First-principles data

Y2RuCu3Ga4 (#115) by r2SCAN meta-GGA => bulk modulus 114 GPa
ScIr2In (Fm-3m) by r2SCAN meta-GGA => bulk modulus 194 GPa
LuZr4In (#65) by PET-MAD-S 1.6 (machine-learned potential) => bulk modulus 71 GPa
Ca4Ni3CoSi8O24 (P2) by r2SCAN+U => bulk modulus 124 GPa
CaMgCu2Al2 (#65) by GGA-PBEsol => bulk modulus 71 GPa
LaGa (C2/m) by r2SCAN+rVV10 => bulk modulus 35 GPa
VO2 (#51) by r2SCAN+U => bulk modulus 236 GPa [experiment: VO2 (monoclinic M1, P21/c): bulk modulus 213 GPa (300 K, high-pressure powder XRD)]
BaTaO3 (#221) by GGA-PBEsol => bulk modulus 196 GPa
SnSi4C5 (#156) by GGA-PBEsol => bulk modulus 198 GPa
MgSb2Te4 (#166) by r2SCAN+rVV10 => bulk modulus 33 GPa
Bi2In2Se5 (#164) by r2SCAN+rVV10 => bulk modulus 40 GPa
Ti3PtO (I4/mcm) by r2SCAN meta-GGA => bulk modulus 194 GPa